DFT results

## monoclinic Na$_2$Cd$_2$OsO$_6$ in C2/m, monoclinic
r²SCAN results
electron effective mass: 0.75 m_e

## rhombohedral AgNiF$_3$ in R$\bar{3}$c, rhombohedral
r2SCAN+U results
Néel point: 143 K
magnetic ordering temperature in the mean-field approximation: 200 K
Weiss constant θ: -209 K
total magnon bandwidth W$_{mag}$: 52 meV
maximum magnon velocity v$_{max}$: 18 km s⁻¹

## rhombohedral Mg$_5$O$_3$ in R3m, rhombohedral
r²SCAN results
magnetic moment: 0.00 μB per atom

## rhombohedral Li$_2$AgRhBr$_6$ in R3, rhombohedral
r²SCAN results
VB1–VB2 splitting: 0.00 eV

## Ge3Si13 in P1, N on Ge's site, site 1a at 0 0 0
r2SCAN with HSE06 band edges results
zero-phonon line for hole capture in charge state -1: 0.84 eV
lattice reorganization energy λ (h⁺ capture, initial q = -1): 0.22 eV
average phonon energy for hole capture in charge state -1: 32 meV
lower bound on the Huang–Rhys factor S for hole capture in charge state -1: 6.6
classical NMP hole-capture barrier (initial charge state -1): 0.45 eV
photoluminescence peak energy for radiative recombination of a valence-band hole with the defect in charge state -1: 0.63 eV

## tetragonal BaAu$_4$In$_3$ in P4/mmm, tetragonal
r²SCAN results
formation energy: -0.43 eV atom⁻¹

## tetragonal WMoCr(100) surface in P4/nmm, tetragonal, d$_{slab}$ = 7.6 Å
r²SCAN results
density of electronic states g(E) within roughly 0.2 eV on either side of the Fermi level: 0.830 states/eV per atom

## hexagonal MnCoP in P$\bar{6}$2m, hexagonal
SevenNet-l3i5 (machine-learned potential) results
mean atomic volume: 11.3 A^3/atom
experiment: MnCoP (Pnma): volume = 11.63 Å³/atom (diffraction)

## orthorhombic MnFe$_3$Al$_2$(110) surface in Cmmm, orthorhombic, outermost layer Fe, subsurface Mn
r²SCAN results
WF: 3.73 eV

## rhombohedral KNaF$_2$ in R$\bar{3}$m, rhombohedral
r2SCAN shifted to the HSE06 gap results
long-wavelength refractive index: 1.38
high-frequency dielectric constant: 1.89
real refractive index (589 nm): 1.38
optical birefringence (λ → ∞): 0.001
refractive-index anisotropy at 589 nm: 0.001
Abbe no.: 100

## Mg2CdSeS2 in Cmc21
r2SCAN+rVV10 results
Mg RMS displacement per axis at 0 K: 0.060 Å
Cd RMS displacement per axis at 0 K: 0.047 Å
Se RMS displacement per axis at 0 K: 0.046 Å
S RMS displacement per axis at 0 K: 0.054 Å

## monoclinic Be(BH$_4$)$_2$ in C2/c, monoclinic
r2SCAN+rVV10 results
electron effective mass: 1.10 m_e

## orthorhombic ZrMnB$_4$ in Pbam, orthorhombic
r²SCAN results
bulk elastic modulus: 228 GPa

## tetragonal Hf$_3$RuCd$_2$ in P4/mmm, tetragonal
r²SCAN results
D$_{calc}$: 12.15 g/cm^3
average nearest-neighbor distance: 2.907 Å
a: 3.209 Å
unit-cell parameter c: 11.43 Å
mean radius of the first coordination shell around the hafnium site: 3.058 Å

## hexagonal DyCdGa in P6$_3$mc, hexagonal
r²SCAN results
mean atomic volume: 22.1 A^3/atom

## monoclinic VSb$_2$Se$_4$ in C2/m, monoclinic
r2SCAN+rVV10 results
shortest V–Se bond length: 2.61 Å
shortest Sb–Se bond length: 2.63 Å

## trigonal KLiRuF$_6$ in P312, trigonal
r²SCAN results
magnetic moment: 0.22 μB per atom

## tetragonal BaRu$_2$P$_2$(001) surface in I4/mmm, tetragonal
r²SCAN results
surface energy: 0.78 J/m^2

## lanthanum orthochromite in #74
MACE-MPA-0 (machine-learned potential) results
lowest optical-branch frequency at the BZ center (negative for an imaginary mode): 79.80 cm-1

## β-Si3N4 in P63/m, B on Si's site next to interstitial O
r²SCAN results
remark: B_Si–O_i(0) can rearrange into a lower defect; B_Si–O_i can rearrange into a lower defect
binding energy E$_b$ (energy cost of separating the pair) for B$_\text{Si}^{0}$ + O$_\text{i}^{0}$ → (B$_\text{Si}$-O$_\text{i}$)$^{0}$: 0.90 eV

## rhombohedral Zr$_3$Ni$_8$Pt in R3m, rhombohedral
r²SCAN results
⟨V$_{Bader}$⟩(Zr): 13.0 Å³
⟨V$_{Bader}$⟩(Ni): 12.5 Å³
⟨V$_{Bader}$⟩(Pt): 19.6 Å³

## tetragonal VPt$_4$(110) surface in I4/m, tetragonal, d$_{slab}$ = 8.7 Å
r²SCAN results
density of electronic states g(E) within roughly 0.2 eV on either side of the Fermi level: 1.085 states/eV per atom

## Al2Hf3N5 in R3m
r²SCAN results
mean atomic volume: 11.3 A^3/atom

## hexagonal BaAs in P$\bar{6}$2m, hexagonal
r2SCAN+rVV10 results
rms thermal displacement of Ba atoms parallel to c at 298 K: 0.111 Å
u$_{rms}$ of Ba perpendicular to c at 298 K: 0.108 Å
rms thermal displacement of As atoms parallel to c at 298 K: 0.106 Å
u$_{rms}$ of As perpendicular to c at 298 K: 0.119 Å